[DFT (PBEsol)] LaRu2Zn2C (P4/mmm): lowest q = 0 optical phonon frequency ν_opt (minus sign if imaginary) = 115.7 1/cm
[DFT (PBEsol)] rhombohedral AlGa7N8 (R3m, rhombohedral): lowest q = 0 optical phonon frequency ν_opt (minus sign if imaginary) = 59.16 1/cm, isotropic average of the lattice thermal conductivity tensor at 300 K = 123.5 W/(m K), lattice contribution to the thermal conductivity normal to the c axis at 300 K = 140.6 W/(m K), lattice thermal conductivity κ_L along c at 300 K = 89.39 W/(m K), isotopically pure lattice thermal conductivity κ_pure at 300 K, averaged over x, y and z = 145.9 W/(m K)
[HISS] delafossite CuInO2 (R-3m), +3.6% shear strain between [11-20] and [1-100] (remark: without LO-TO splitting): maximum zone-center phonon frequency (no LO-TO splitting) = 705 1/cm; vs experiment: unstrained CuInO2 (3-layer polytype, R-3m): highest zone-centre phonon = 678 cm⁻¹ (powder, Raman)
[r2SCAN+DMFT at 600 K with a fixed double counting] orthorhombic BeFeMo (Imma, orthorhombic), double counting: fixed, bands: r2scan, kelvin: 600: percentage of magnetic-ion-derived states at the poorer edge of the DMFT gap E_g, reported as 0 if E_g is zero or set by a wide band = 0.00 %
[PET-MAD-S 1.6 (machine-learned potential)] orthorhombic AlIn3As4 (Amm2, orthorhombic), Mg substitutional on In (Mg(In)) (site 1 of 2), 1-in-12 replacement: substitution energy E_sub = -0.15 eV
[r2SCAN+rVV10] rhombohedral AlPd(10-10): electron work function = 4.64 eV
[hybrid DFT (HSE06)] Cu2MgSnTe4 (I-42m), Li on Mg's site: (0/-) level relative to the valence band maximum = 0.06 eV, (0/-) level's depth below the conduction band minimum = 0.88 eV
[r2SCAN+rVV10 and r2SCAN] Hg2PCl2 (C2/m): effective longitudinal optical phonon frequency = 15 meV
[DFT (r2SCAN)] BiInO3 (Pna21): calculated direct gap E_g^dir = 3.58 eV
[r2SCAN with spin–orbit coupling] orthorhombic PdSrP2O7 (Imma, orthorhombic), p-type carriers (remark: The undoped crystal's own electrons and holes change the coefficient by 10 μV/K or more up to 10¹⁹ per cm³ at 900 K, and the second set's often at heavier doping and lower temperature too. Those values hang on the gap, and on giving electrons and holes the same relaxation time. r2SCAN usually makes a gap too narrow. HSE06 gives these bands a gap of 2.55 eV): largest ratio of power factor to scattering time at 300 K = 24 ×10¹⁰ W/(m K² s), largest ratio of power factor to scattering time at 600 K = 33 ×10¹⁰ W/(m K² s), largest ratio of power factor to scattering time at 900 K = 39 ×10¹⁰ W/(m K² s)
[HSE06 with spin–orbit coupling] rhombohedral Ge8Te7Se (R3m, rhombohedral): intrinsic S at 300 K = 113 uV/K, intrinsic S at 600 K = 141 uV/K, intrinsic S at 900 K = 115 uV/K
[DFT (r2SCAN)] bixbyite In2O3 (Ia-3, cubic), F substitutional on O next to a Ge substitutional on In (F(O)–Ge(In)): lowest energy found relative to the nearest-neighbour configuration for defects 4.78 Å apart in charge state +2 = 0.32 eV, lowest energy found relative to the nearest-neighbour configuration for defects 4.98 Å apart in charge state +2 = 0.21 eV
[hybrid DFT (HSE06)] tetragonal HfPb2Ba4O8 (I4/mmm, tetragonal): calculated band gap = 2.68 eV
[DFT (r2SCAN)] Ta2Ni–BAs (001) interface: interfacial energy σ = 1.26 J m⁻²
[PET-OMat-S (machine-learned potential)] BaAg3Ga (I4mm): formation enthalpy = -0.25 eV atom⁻¹
[DFT (PBEsol)] orthorhombic Al4GaN5 (Immm, orthorhombic): harmonic average of the effective mass of holes over crystal directions = 0.670 m_e, G_Hill = 207.1 GPa, polycrystalline Young's modulus (Hill) = 489.9 GPa, Voigt-Reuss-Hill Poisson ratio ν_VRH = 0.183, longitudinal sound velocity v_l (polycrystalline) = 10.51 km/s
[DFT (r2SCAN)] amorphous Si18.3La9.5P6.1O66.1 (remark: a learned potential made the glass): ε(0) = 8.781
[DFT (r2SCAN)] Cu6AgGa6 (Immm): interband contribution to ε_2 at 3 eV = 12, interband contribution to ε_2 at 5 eV = 5.7
[DFT (r2SCAN)] trigonal Cu3V5Nb2 (P-3m1, trigonal): formation enthalpy = 0.03 eV atom⁻¹
[rVV10] monoclinic WSSe (C2/m, monoclinic): lowest q = 0 optical phonon frequency ν_opt (minus sign if imaginary) = -187.9 1/cm
[DFT (r2SCAN)] triclinic Ti2ON2 (P1, triclinic): m_h* at 4° from [110] = 0.74 m_e, m_h* at 20° from [011] = 2.7 m_e, m_h* at 18° from [1−11] = 11 m_e
[DFT (PBEsol)] cubic Al2Ir6B (Fm-3m, cubic): DOS within ~0.2 eV of E_F = 0.580 states/eV per atom, G_Hill = 136.4 GPa, polycrystalline Young's modulus (Hill) = 354.3 GPa, elastic tensor component C11 = 460.4 GPa, elastic tensor component C12 = 210.2 GPa, elastic tensor component C44 = 144.5 GPa
[DFT (r2SCAN)] Sc3Ni2Sn4 (C2/m): Sc 3d projected DOS at the Fermi level (states/eV per Sc atom) = 0.69, Ni 3d projected DOS at the Fermi level (states/eV per Ni atom) = 0.63, Sn 5s projected DOS at the Fermi level (states/eV per Sn atom) = 0.016, Sn 5p projected DOS at the Fermi level (states/eV per Sn atom) = 0.24
[r2SCAN+U] tetragonal Os2NiO6 (P4_2/mnm, tetragonal): formation enthalpy = -1.25 eV atom⁻¹